Calculated properties

Compound	Space group	System	Functional	Remark	Result	measured
FrNa2P	Pmmn	-	HSE06	-	computed lowest direct bandgap 0.74 eV; computed band gap with SOC 0.64 eV; computed SOC-corrected minimum direct gap 0.73 eV	-
tetragonal intermetallic Mg₄ZrAu₅	P4/mmm, no. 123	-	r2SCAN	-	ε′(633 nm) -21; ε2 at 633 nm 17	-
monoclinic intermetallic TaMoCo₅Pt	C2, no. 5	-	PBEsol+DMFT	-	max. long-lived d moment (PM state) 0.322 Bohr magnetons; largest instantaneous d-electron local moment 1.775 Bohr magnetons; QP mass enhancement 1.546	-
tetragonal zirconium nitride (Zr₅N₄)	I4/m, no. 87	-	r2SCAN	-	volumetric mass density 7.017 g/cc; average nearest-neighbour interatomic distance 2.223 Å; a 7.248 Å; c-axis length 4.614 Å; avg. 1NN shell distance (Zr site) 2.285 Å	-
cubic yttrium magnesium telluride (Y₆Mg₂₃Te)	Fm-3m, no. 225	-	r2SCAN	-	single-crystal elastic constant C11 60.9 GPa; single-crystal elastic constant C12 36.6 GPa; single-crystal elastic constant C44 35.2 GPa	-
hexagonal intermetallic Ti₂AgCuAl₂	P-6m2, no. 187	-	LDA	-	DOS near EF (about ±0.2 eV) 0.985 states/eV per atom	-
Rb2U2PuTe6	C2/m	-	r2SCAN+rVV10	-	me* along b 0.96 mₑ; electron effective mass along [100] 9.7 mₑ	-
Ba3CaAu4	P4/mmm	-	r2SCAN	metallic, and in good metals electrons carry most of the heat	ratio of bulk to shear moduli (K/G) 2.40; longitudinal elastic wave velocity (vl) 2.65 km s⁻¹; vt 1.37 km s⁻¹; Debye-averaged speed of sound 1.54 km s⁻¹; Debye temp. 148 K; minimum lattice thermal conductivity κ_min 0.31 W m⁻¹ K⁻¹	-
orthorhombic Ag₃Cl₃Ru₄Te₈	Pmn2₁, no. 31	-	r2SCAN	-	computed lowest direct bandgap 0.66 eV	-
trigonal Ge₂O₆Ti	P-31m, no. 162	-	PBEsol	-	lowest optical phonon frequency at Γ (imaginary shown as negative) 154.1 cm^-1	-
tetragonal AgScSe₄Si	I-4, no. 82	-	r2SCAN	-	lowest optical phonon frequency at Γ (imaginary shown as negative) 42.73 cm^-1; one-third of the trace of the high-frequency dielectric tensor 6.612; orientationally averaged refractive index in the long-wavelength limit 2.571	-
sulvanite Cu₃S₄V	-	vacant vanadium site, in the growth that favours it most	r2SCAN with HSE06 band edges	-	formation energy at the VBM for charge state -2 4.82 eV; formation energy at the VBM for charge state -3 7.42 eV	-
cubic LiNaO₄Se	F-43m, no. 216	-	HSE06	-	average volume per atom 18.3 Å3/atom	-
tetragonal platinum gallium silicide (Pt₆GaSi)	I-42m, no. 121	-	r2SCAN	-	unscreened plasma energy of the conduction electrons 3.46 eV; lowest bare plasma energy over all polarisations 3.16 eV; solar absorptance at zero transmittance 42 %; visible transmittance T_vis at a film thickness of 10 nm 16 %; energy width ΔE of the hyperbolic window 0.00 eV; average interband ε₂ between 800 and 2500 nm 33	-
MnGa4	Im-3m	-	vdW-DF2	-	longitudinal sound speed 4.59 km s⁻¹; vT 2.83 km s⁻¹; Debye temp. 345 K	Debye temperature 389 K (cubic PtHg4 type, calorimetric, relaxation calorimetry)
zinc-blende BeS	F-43m	-	r2SCAN+rVV10	-	modulus of rigidity (G) 70 GPa; Young modulus 170 GPa	-
orthorhombic intermetallic LuNiGa₄	Cmcm, no. 63	-	r2SCAN	-	energy width ΔE of the hyperbolic window 0.00 eV; average interband ε₂ between 800 and 2500 nm 44	-
B4N2AsP	Pm	at 3 GPa	SevenNet-0 (machine-learned potential)	doubtful: it relaxed to a cell whose proportions differ from the given one's by over 8%	lowest optical phonon frequency at Γ (imaginary shown as negative) 196.0 cm^-1	-
rhombohedral C₃Ca₄S	R3m, no. 160	-	r2SCAN+rVV10	-	average Bader volume per Ca atom 20.8 Å^3; average Bader volume per C atom 17.5 Å^3; average Bader volume per S atom 34.3 Å^3	-
monoclinic BrCl₂Y₂	C2/m, no. 12	-	r2SCAN+rVV10	-	Br-site Vzz -5.27 ×10²¹ V/m²; EFG asymmetry (Br) 0.90; magnitude of CQ(Br) 39.3 MHz; highest-frequency Br NQR line 22.2 MHz	-
tetragonal sodium lithium tantalum sulfide (Na₂LiTaS₄)	P-42m, no. 111	-1% uniaxial strain along [100]	PBEsol	-	lowest optical phonon frequency at Γ (imaginary shown as negative) 38.62 cm^-1	-
Lu15MgTi7SbO40	P1	-	r2SCANh	-	average volume per atom 13.9 Å3/atom	-
NbGa₃(112) [I4/mmm]/ScTaO₄(110) [P2/c], fit 3	-	-	r2SCAN+rVV10	this method failed a lab check: work of separation	interface separation energy 0.933 J/m2	-
Cu2AlBS4	I-4	Al on Cu's site, site 2a at 0 0 0, in the growth that favours it most	r2SCAN with HSE06 band edges	further charges may be stable	defect formation energy E^f for a mid-gap Fermi level 3.25 eV	-